DFT results

Within DFT-HSE06, Pt2LaCaAs2 (No. 164) is found to have a softest optical mode frequency at q = 0 (negative if unstable) of 50.66 cm^-1. amorphous Si37B35H28 (2.081 g/cc) was studied in r2SCAN+rVV10 (remark: a learned potential made the glass), where its optical dielectric constant equals 13.7 and its static dielectric constant equals 16.9. Within DFT-HSE06, SnHf3 (No. 194) is found to have a density of states within about 0.2 eV of the Fermi energy of 0.600 states/eV per atom. Within DFT-r2SCAN, InNiPdSb (No. 99) is found to have a density of states within about 0.2 eV of the Fermi energy of 0.382 states/eV per atom and an average Fermi velocity of 5.758 10⁵ m/s. Ga3NbZr4 (No. 140) was studied in DFT-r2SCAN, where its electronic DOS at the Fermi energy equals 0.64 per eV per atom. Within DFT-r2SCAN, ZnPt2Hf (No. 59) is found to have a C44 of 49.5 GPa, a C55 of 42.0 GPa and a C66 of 53.3 GPa. Within DFT-r2SCAN, Ti2Ge3 (No. 64) is found to have an average interband dielectric loss factor ε″ over the 800–2500 nm band of 45. Sr2InSbP (P21/m) was studied in r2SCAN+rVV10, where its electronic DOS at the Fermi energy equals 0.41 per eV per atom. NbTlRbBr6 (No. 15) was studied in r2SCAN+rVV10, where its E_hull equals 83 meV per atom, its cohesion energy equals 3.30 eV/atom, its mass density equals 4.30 g cm⁻³ and its heat of formation with spin-orbit effects included equals -1.181 eV/atom. Substitutional F on the O site in V2Zn4O9 (No. 4) (2a site at (0.01, 0.18, 0.08)) was studied in r2SCAN with HSE06 band edges, where its zero-phonon line for hole capture in charge state 0 equals 2.92 eV and its average phonon energy ⟨ħω⟩ for hole trapping at a defect of charge 0 equals 73 meV. Mn12V2P7 (No. 174) was studied in DFT-r2SCAN, where its NN Mn–P separation equals 2.23 angstrom and its NN V–P separation equals 2.69 angstrom. rutile-type manganese(II) fluoride was studied in revPBE+D3 (remark: D3 may have made this false), where its effective isotropic shear modulus μ equals 25.2 GPa, its Young's modulus (isotropic average) equals 68.8 GPa, its isotropic Poisson's ratio equals 0.364, its elastic constant C11 equals 94.2 GPa, its elastic constant C12 equals 79.7 GPa and its elastic constant C13 equals 68.8 GPa. Measurements on it find a shear modulus of 30.84 GPa (rutile, 298 K, Hill average from single-crystal elastic constants, resonance), a Poisson's ratio of 0.346 (rutile, 298 K, Hill average from single-crystal elastic constants, ultrasonic pulse), a C11 of 101.9 GPa (295 K, average of earlier room-temperature measurements), a C12 of 78 GPa (rutile, single crystal, resonance frequency) and a C13 of 71 GPa (rutile, single crystal, resonance frequency). AuAgO2 (No. 53) was studied in DFT-r2SCAN, where its E_hull equals 13 meV per atom, its cohesion energy equals 3.20 eV/atom, its mass density equals 9.54 g cm⁻³ and its heat of formation with spin-orbit effects included equals -0.232 eV/atom. P vacancy in K3AlP2 (P-1) (site 2i at 0.41 0.41 0.96) was studied in DFT-HSE06 (remark: further charges may be stable), where its (2+/3+) thermodynamic transition level above the valence band edge equals 0.27 eV, its (2+/3+) thermodynamic transition level below the conduction band edge equals 1.14 eV, its (1+/2+) thermodynamic transition level above the valence band edge equals 0.71 eV, its (1+/2+) thermodynamic transition level below the conduction band edge equals 0.70 eV, its (0/1+) thermodynamic transition level above the valence band edge equals 1.36 eV and its (0/1+) thermodynamic transition level below the conduction band edge equals 0.04 eV. Within r2SCAN+rVV10, CuAu-type BiNa (remark: has imaginary modes; without LO-TO splitting) is found to have an ω_max(Γ) of 167 cm^-1. amorphous Ge37As26Ga6S31 was studied in r2SCAN+rVV10 (remark: a learned potential made the glass), where its specific heat capacity in the harmonic approximation at 500 K equals 0.400 J g⁻¹ K⁻¹ and its specific heat capacity in the harmonic approximation at 600 K equals 0.404 J g⁻¹ K⁻¹. SnAu2BaSe4 (No. 40) was studied in r2SCAN+rVV10, where its heat of formation equals -0.7 eV/atom. Pd2SrAs2 (No. 139) was studied in DFT-r2SCAN, where its NN Pd–As separation equals 2.51 angstrom and its NN Sr–As separation equals 3.31 angstrom. phosphorene on MoSSe was studied in r2SCAN+rVV10 with HSE06 band edges (remark: this method failed a lab check: barrier for holes), where its Ev(MoSSe) - Ev(phosphorene) equals -0.207 eV. Within r2SCAN+rVV10, a film of Al (110) on ZrMo2O8 (001) (remark: this method failed a lab check: work of separation) is found to have a work of separation of 1.84 J m⁻². Bi4RuBr2 (No. 12) was studied in r2SCAN and r2SCAN+rVV10, where its static k value equals 18. Interstitial O in NbGaBa2O6 (No. 225) (optimal growth conditions for forming the defect) was studied in r2SCAN with HSE06 band edges (remark: further charges may be stable), where its charge-state +1 formation energy (EF at the VB maximum) equals 2.29 eV, its charge-state 0 formation energy (EF at the VB maximum) equals 3.21 eV, its charge-state -1 formation energy (EF at the VB maximum) equals 6.50 eV and its charge-state -2 formation energy (EF at the VB maximum) equals 9.77 eV. barium tungstate (BaWO4) (No. 141) was studied in DFT-r2SCAN, where its electron effective mass equals 1.00 m₀. amorphous Hf55Lu34Al11 oxide was studied in r2SCAN+rVV10 (remark: a learned potential made the glass; this method failed its lab check; its conductivities tend to be low), where its Allen-Feldman thermal conductivity at 300 K equals 0.750 W/m-K and its thermal diffusivity (300 K) equals 0.309 mm²/s.